Computed values

At the DFT-r2SCAN level, Ba2CuPuO6 (space group I4/m, #87) shows an electron mass (in the ab plane) of 6.9 m_e. At the HSE06+D3 level, krypton (space group P6_3/mmc, #194) shows a theoretical smallest direct gap of 8.643 eV and a hole mass (harmonic mean over directions) of 3.140 m_e. Experimentally, Kr (Fm-3m) has a band gap of 11.6 eV (exciton series limit in absorption and reflection). According to r2SCAN+U, TlCuPuBr5 (space group C2/c, #15) has a field gradient Vzz (Tl) of 14.6 ×10²¹ V/m², a field gradient's asymmetry (Tl) of 0.20, a field gradient Vzz (Cu) of -0.58 ×10²¹ V/m², a field gradient's asymmetry (Cu) of 0.44, a quadrupole coupling size (Cu) of 3.10 MHz and a highest NQR line (Cu) of 1.60 MHz. At the r2SCAN+U level, Mg5VO6 (space group C2/m, #12) (at 600 K) shows a frequency below which heat is carried in 100 nm grains (50%) of 188 cm-1 and a frequency below which heat is carried in 100 nm grains (90%) of 355 cm-1. At the DFT-HSE06 level, PrScO3 (space group Pnma) (remark: 4f levels left out) shows a theoretical least direct gap of 6.10 eV. Measurements on it find a band gap of 4.74 eV. At the r2SCAN+rVV10 level, Rb2Hg3UBr6 (space group C2/m, #12) shows an energy above hull of 138 meV/atom, a cohesive energy of 2.82 eV/atom and a density of 5.42 g/cm³. At the r2SCAN+rVV10 level, CrNb2S6 (space group C2/m, #12) shows a mean Bader basin volume (Cr) of 9.3 Å³, a mean Bader basin volume (Nb) of 11.9 Å³ and a mean Bader basin volume (S) of 24.2 Å³. At the DFT-r2SCAN level, Hf2BiP (space group P6_3/mmc, #194) shows a bulk modulus of 120 GPa. At the PET-OMAD-S (machine-learned potential) level, Pb3Zn2S2Te3 (space group Cm, #8) shows a shear modulus (Hill average) of 9.73 GPa, a Young's modulus (Hill average) of 25.17 GPa, a Poisson's ratio (Hill average) of 0.293, a longitudinal speed of sound in a polycrystal of 2.227 km/s, a transverse speed of sound in a polycrystal of 1.205 km/s and an elastic Debye temperature of 129.3 K. According to DFT-r2SCAN, SrPd(PO4)2 (space group C2/c, #15) (at 300 K) has a frequency below which heat is carried (50%) of 58 cm-1 and a frequency below which heat is carried (90%) of 272 cm-1. According to DFT-PBEsol, MgLu3O (space group Pm-3m, #221) has a volume of 20.1 Å³/atom. According to DFT-r2SCAN, AlB2-type magnesium diboride(10-10) (half a plane of Mg termination above B) has an outer atoms move out from slab middle (Mg) of 0.05 Å. At the ensemble Monte Carlo (on r2SCAN's valleys corrected by HSE06, with an input set by hand) level, In4GaP5 (space group I-4) (bands: hse06, direction: fastest, kelvin: 300, field: 100, length: 50, height: 1.2) (remark: with an input chosen by hand) shows a mean velocity of electrons over their first 50 nm at 100 kV/cm of 4.74 10⁷ cm/s and an electron mobility along the field by Monte Carlo of 4300 cm²/(V s). At the DFT-r2SCAN level, MnPd8Bi2 (space group Immm, #71) shows a plasma frequency of 3.49 eV, a rms Fermi velocity of 4.94 ×10⁵ m/s, a resistivity times mean free path of 21.4 ×10⁻¹⁶ Ω m², a lowest plasma frequency of 2.88 eV, a highest plasma frequency of 4.19 eV and a resistivity times mean free path along best axis of 14.8 ×10⁻¹⁶ Ω m². According to r2SCAN with spin–orbit coupling, p-type carriers in Rb3CuO2 (space group P2_1/c, #14) (remark: The undoped crystal's own electrons and holes change the coefficient by 10 μV/K or more up to 10¹⁸ per cm³ at 900 K, and the second set's often at heavier doping and lower temperature too. Those values hang on the gap, and on giving electrons and holes the same relaxation time. r2SCAN usually makes a gap too narrow. HSE06 gives these bands a gap of 3.05 eV; The holes are so heavy that they may hop rather than move in bands, which the calculation assumes) has a Seebeck coefficient at 300 K (doping 1e+18 per cm³) of 787 μV/K, a Seebeck coefficient at 300 K (doping 1e+19 per cm³) of 588 μV/K, a Seebeck coefficient at 300 K (doping 1e+20 per cm³) of 390 μV/K and a Seebeck coefficient at 300 K (doping 1e+21 per cm³) of 189 μV/K. According to DFT-r2SCAN, CoRuGaSi (space group F-43m, #216) has a volume of 12.0 Å³/atom. According to DFT-HSE06, Cs2PdF3I (space group Amm2, #38) has a density of 4.753 g/cm³, a mean distance to the nearest neighbour of 2.376 Å, a lattice constant a of 4.226 Å, a lattice constant b of 11.12 Å, a lattice constant c of 8.273 Å and a mean distance from the I site to its first shell of neighbours of 2.569 Å. According to r2SCAN+rVV10, PaICl6 (space group P-1, #2) has an electrons per atom (filled shells, Pa 6d) of 2.5, an electrons per atom (filled shells, Pa 5f) of 1.6, a band centre from the valence band top (filled shells, Pa 5f) of -1.85 eV, an electrons per atom (filled shells, I 5p) of 4.7, a band centre from the valence band top (filled shells, I 5p) of -1.06 eV and an electrons per atom (filled shells, Cl 3p) of 5.2. According to DFT-r2SCAN, Ge2ZnO2Cl2 (space group C2/m, #12) has a mean electron mass of 0.64 m_e. At the DFT-HSE06 level, AuCuGa2Te3Se (space group Cm, #8) shows an energy of mixing from AuCuGa2Te4 and AuCuGa2Se4 in the I-42m structure of 10.79 meV/atom. At the OFR2 level, Pb2RuTaO6 (space group P4/mmm) shows a theoretical band gap of 0.00 eV. According to DFT-r2SCAN, Cu2ZnO4 (space group Fd-3m, #227) has a gain of a spin spiral over the lowest collinear order of 5.5 meV per magnetic atom, a twist of the spin spiral of 241 ° per nm, a period of the spin spiral of 15 Å and an angle from collinear of the spiral's nearest spins that turn of 50 °. At the DFT-HSE06 level, a two-dimensional crystal of PbFCl shows a theoretical smallest direct gap of 5.345 eV and a mean in-plane Young's modulus of the sheet of 51.50 N/m. According to DFT-r2SCAN, PdPt14Sb (space group Cmmm, #65) has an interband ε2 (0.5 eV) of 125, an interband ε2 (0.75 eV) of 69, an interband ε2 (1 eV) of 43, an interband ε2 (1.25 eV) of 30, an interband ε2 (1.5 eV) of 25 and an interband ε2 (2 eV) of 18. At the a learned potential, on a structure that the potential relaxed and DFT didn't level, Ca2CuGeAs2 (space group R3m, #160) shows a volume by a learned potential, on a structure that it relaxed and DFT didn't of 22.07 Å³ per atom, a formation energy by a learned potential, on a structure that it relaxed and DFT didn't of -0.700 eV per atom and an energy above rivals by a learned potential, on a structure that it relaxed and DFT didn't of 164 meV per atom. At the r2SCAN+rVV10 level, C8H10BrNO (space group P-1, #2) shows an electrons per atom (filled shells, N 2p) of 3.9, a band centre from the valence band top (filled shells, N 2p) of -7.84 eV, an electrons per atom (filled shells, Br 4p) of 5.7 and a band centre from the valence band top (filled shells, Br 4p) of -0.32 eV. At the DFT-r2SCAN level, cubic lanthanum sesquioxide (space group Ia-3, #206) shows a volume of 18.4 Å³/atom. Measurements on La2O3 (Ia-3) find a volume of 18.62 Å³/atom (diffraction). At the DFT-r2SCAN level, NiRh4CuAl2 (space group P4/mmm, #123) shows a unscreened plasma energy of free electrons of 4.87 eV, a least unscreened plasma energy over polarisations of 4.80 eV, a lowest plasmon of 19.22 eV, a plasmonic quality −ε1/ε2 at 633 nm of 0.08, a sunlight absorbed by an opaque piece of 39 % and a daylight through a 10 nm film of 20 %. At the r2SCAN+U level, manganese(II) selenite(001) (space group P2_1/c, #14) (O termination above Se, from the bulk band edges) shows a surface electron affinity of 2.19 eV. According to r2SCAN+U, CoIn2GeO6 (space group R3, #146) (at 300 K) has a lattice thermal conductivity of 9.5 W/(m K), an isotopically pure lattice thermal conductivity of 9.5 W/(m K), a lattice thermal conductivity in 100 nm grains of 5.2 W/(m K), a lattice thermal diffusivity of 3.3 mm²/s, an isochoric heat capacity of 2.86 MJ/(m³ K) and a heat capacity weighted anharmonic linewidth percent of frequency of 1.8. At the r2SCAN+rVV10 level, Cd3Mn2Te5 (space group I-4m2, #119) shows an electron mass (in the ab plane) of 0.24 m_e and an electron mass (along c) of 0.36 m_e. At the PBEsol+DMFT level, Li2MoTe4 (space group I-42m, #121) (at 4 GPa) shows a theoretical band gap of 0.00 eV.